First-principles data

ordered Sr₀.₅Ca₀.₅IrO₃ (Amm2), (1+1) SL
functional: HSE
calculated energy gap: 0.00 eV

CdAl₄Sb₄S (I-4)
functional: HSE
calculated energy gap: 1.67 eV

CsNpS₂ (P6₃/mmc)
functional: HSE
calculated energy gap: 1.25 eV

AgAuGa2Te4 (I-4)
functional: HSE06+D3
calculated energy gap: 0.90 eV

gallium(II) sulfide (R-3m), at a pressure of 4 GPa
functional: PBEsol+D3
calculated energy gap: 1.17 eV
measured: GaS (3-layer polytype, R-3m): band gap 2.55 eV (film, room-temperature photoluminescence)

Y₂MnSnO₆ (R3)
functional: HSE
calculated energy gap: 3.34 eV

Sn2GeSi2 (C2/m), (100) surface, 10.4 Å film, hydrogen-capped
functional: HSEsol
calculated energy gap: 0.62 eV

Cu₂MoO₄ (Fddd)
functional: r²SCAN+U
calculated energy gap: 1.70 eV

Sc₂TaCo (Imm2), +2% biaxial strain parallel to (010)
functional: HSEsol
calculated energy gap: 0.00 eV

PdAuO₂ (P2/m)
functional: r²SCAN+rVV10
calculated energy gap: 0.00 eV

ordered LaIn₀.₅Al₀.₅ (Imm2)
functional: r²SCAN
calculated energy gap: 0.00 eV

C2H3KS3 (P21/c)
functional: r²SCAN+rVV10
calculated energy gap: 2.47 eV

ordered MgS₀.₂₅Se₀.₇₅ (Pm-3m), at a pressure of 3 GPa
functional: rMGGAC
calculated energy gap: 3.13 eV

InOOH-type scandium oxyhydroxide
functional: HSE
calculated energy gap: 6.32 eV

CaC₈O₄F₄·4H₂O (P2₁/m)
functional: r²SCAN+rVV10
calculated energy gap: 3.65 eV

RbPaGeO₅ (C2/c)
functional: r²SCAN
calculated energy gap: 3.60 eV